Within r²SCAN, NbCs3SeTe3 (R3m) is found to have a minimum optical phonon frequency ω_min at the Γ point (imaginary modes negative) of 28.40 cm^-1, a one-third of the trace of the high-frequency dielectric tensor of 4.146 and an isotropically averaged refractive index n(λ → ∞) of 2.036.
Within r²SCAN+U, Y8ZnNi3F32 (C2/m) (remark: the magnetic order is undecided) is found to have a largest atom-resolved magnetic moment of 1.74 μB, a μ_0M of 0.04 T and an energy advantage of parallel spin alignment over the best alternative arrangement of 0.0 meV per magnetic atom.
SnAu2Sb (P4/mmm) was studied in r²SCAN, where its atomic volume equals 23.1 Å³/atom.
D8₈ Mn5Si3 was studied in LAK, where its atomic volume equals 13.3 Å³/atom. When Mn5Si3 (P63/mcm) is measured, the volume is 12.38 Å³/atom (diffraction).
A Rb antisite on the K site in KRbS (Pnma) (under the most favorable growth conditions for the defect) was studied in r²SCAN+rVV10 with HSE06 band edges, where its E_form at the VBM (q = 0) equals 0.07 eV.
Within r²SCAN, Y2Zr2S7 (Imm2) is found to have a rate of change of the band gap with pressure of -34.4 meV/GPa, a theoretical bandgap volume deformation potential α_V of 3.36 eV, a theoretical logarithmic volume derivative of the minimum direct bandgap of 2.73 eV and a bulk modulus under hydrostatic loading of 97.4 GPa.
Fe2Cr3N (P4_12_12) was studied in r²SCAN, where its net magnetic moment μ equals 0.44 Bohr magnetons per atom.
hexagonal CdS (10-10) on InSe (0001) [P-6m2] was studied in r²SCAN+rVV10, where its work of separation W_sep equals 0.32 J/m^2, its smallest cross-interface atomic separation equals 3.07 angstrom and its potential step due to the interface dipole equals 0.65 eV.
Within r²SCAN, LiAc4PtO8 (Cmmm) is found to have a Néel point of 20 K, a mean-field estimate of the ordering temperature of 49 K, a T_CW of -51 K, a bandwidth of the spin-wave dispersion of 25 meV and a spin-wave velocity v_sw (maximum) of 16 km/s.
Ag2PtPd (P6_3/mmc) was studied in r²SCAN, where its color coordinate L* equals 81, its color coordinate a* equals 2, its color parameter b* equals 6 and its CIELAB chroma C* equals 6.
NpLa2Rb3S6 (C2/m) was studied in r²SCAN+rVV10, where its formation energy relative to the convex hull equals 0.0 meV atom⁻¹, its E_coh per atom equals 4.96 eV atom⁻¹, its density equals 4.47 g cm⁻³ and its formation energy per atom including spin-orbit coupling equals -2.086 eV atom⁻¹.
Within rVV10, AuO2F6 (P-1) (at 1 GPa) is found to have a theoretical band gap E_g of 0.47 eV.
orthorhombic perovskite lanthanum indate was studied in HSE, where its theoretical smallest direct gap equals 4.31 eV and its theoretical band-gap energy (incl. SOC) equals 4.31 eV.
Within r²SCAN, Zn3CoTi12 (P4/mmm) is found to have a net magnetic moment μ of 0.10 Bohr magnetons per atom.
The (110) surface of Al20Cr2U (Fd-3m) (outermost layer half a layer of CrAl, subsurface 2 Al) was studied in r²SCAN, where its mean in-plane tensile surface stress equals 2.2 N/m.
Within r²SCAN, the (100) surface of Mo2Si (I4/mcm) (ending in Mo over Si) is found to have a surface energy per unit area of 2.98 J/m^2.